Simulation summary

orthorhombic ZrTcS2Br2 (space group Imm2, no. 44) by r2SCAN meta-GGA -> magnetic moment per atom 0.00 μ_B/atom
trigonal Mo2PoO8 (space group P-3m1, no. 164) by r²SCAN+D4 -> V/N 15.3 Å3/atom
monoclinic Li6LaYAs4 (space group P2/m, no. 10) by DFT (PBE) -> mh* (harmonic average over directions) 0.350 m₀
marcasite-type FeSe2 (space group Pnnm), -2% uniaxial strain along [001] by DFT-LDA -> E(ε) − E(0) 4.783 meV atom⁻¹, σ (uniaxial, tension positive) -4.775 GPa
BiBr3 (space group P63/m) by HSE06+D3 -> theoretical minimum direct energy gap 3.40 eV, mass density 6.28 g cm⁻³ [lab value: BiBr3 (P21/c): density = 5720 kg/m³ (298 K)]
tetragonal Sr3Cu2Fe2O5S2 (space group I4/mmm, no. 139) by r2SCAN meta-GGA -> mass density 5.32 g cm⁻³, energy above the lowest-energy combination of other phases -18 meV atom⁻¹, atomization energy per atom 5.01 eV/atom
γ-TiCu (space group P4/nmm, no. 129), (001) biaxial strain, ε∥ = +3%, ε⊥ = 0 by DFT (PBEsol) -> (ρλ)_ab 10.08 10⁻¹⁶ Ω m², c-axis resistivity scaling figure of merit (ρ0λ) 15.97 10⁻¹⁶ Ω m², E(ε) − E(0) 22.75 meV atom⁻¹, average of the two in-plane principal stresses (tension taken as positive) 8.252 GPa
antifluorite Mg2Sn, P = 0.5 GPa by DFT (PBEsol) -> lattice parameter along the a axis 6.717 angstrom, mass density 3.668 g cm⁻³, avg. NN distance rNN 2.908 angstrom, shortest Mg–neighbor distance in the first coordination shell 2.908 angstrom, longest center-to-vertex distance in the Mg coordination polyhedron 2.908 angstrom, volume strain εV -1.106 % [lab value: Mg2Sn (Fm-3m) at ambient pressure: density = 3.53 g/cm³ (298 K); Mg2Sn (cubic antifluorite, Fm-3m) at ambient pressure: a = 6.765 Å (300 K, powder X-ray diffraction)]
cubic CuI (space group F-43m, no. 216) by r2SCAN meta-GGA -> mass density 5.86 g cm⁻³, energy above the lowest-energy combination of other phases 26 meV atom⁻¹, atomization energy per atom 2.76 eV/atom [lab value: CuI (cubic, F-43m): density = 5.62 g/cm³]
LiMgRhSn (space group F-43m) by DFT-LDA -> min. optical phonon freq. at Γ (imag. as negative) 152.3 1/cm
tetragonal W3MoO12 (space group P4, no. 75), N replacing O (site 6 of 6), x_N = 4.17% by DFT (PBEsol) -> theoretical width of the largest electronic gap close to EF 0.214 eV, theoretical energy separation between the highest filled and lowest empty states 0.000 eV
triclinic LiBrO3·H2O (space group P1, no. 1), gap: HSE06, wavelength: 589, thickness: 500 by an independent-particle absorption spectrum (r²SCAN, shifted to HSE06's gap) -> theoretical absorption onset relative to the band gap 0.60 eV, polarization anisotropy of the absorption onset 0.05 eV, α at λ = 589 nm 0.00 per μm, photovoltaic efficiency limit for an absorber thickness of 500 nm 0.0 %, real refractive index (589 nm) 1.75, 589 nm birefringence 0.285
tetragonal Pt3TlAs (space group P4mm, no. 99) by r2SCAN meta-GGA -> electron-phonon resistivity at 300 K along the direction of highest conductivity 16.36 μΩ cm
tetragonal EuNi2As2 (space group P4/nmm, no. 129) by DFT (PBE) -> largest atomic magnetic moment 6.64 μ_B, saturation magnetization 0.00 T, magnitude of the spin polarization at the Fermi level 0.0 %, magnetic energy difference ΔE = E_other − EFM (lowest-energy other order) -8.3 meV per magnetic atom
hexagonal SrTe (space group P6_3/mmc, no. 194) by HSE06 hybrid DFT -> theoretical minimum direct energy gap 2.91 eV [lab value: SrTe (Fm-3m): smallest direct gap = 3.6 eV (optical spectroscopy)]
monoclinic W2Ta2SeSTe6 (space group Pm, no. 6) by DFT (PBEsol) -> ΔEf -0.33 eV/atom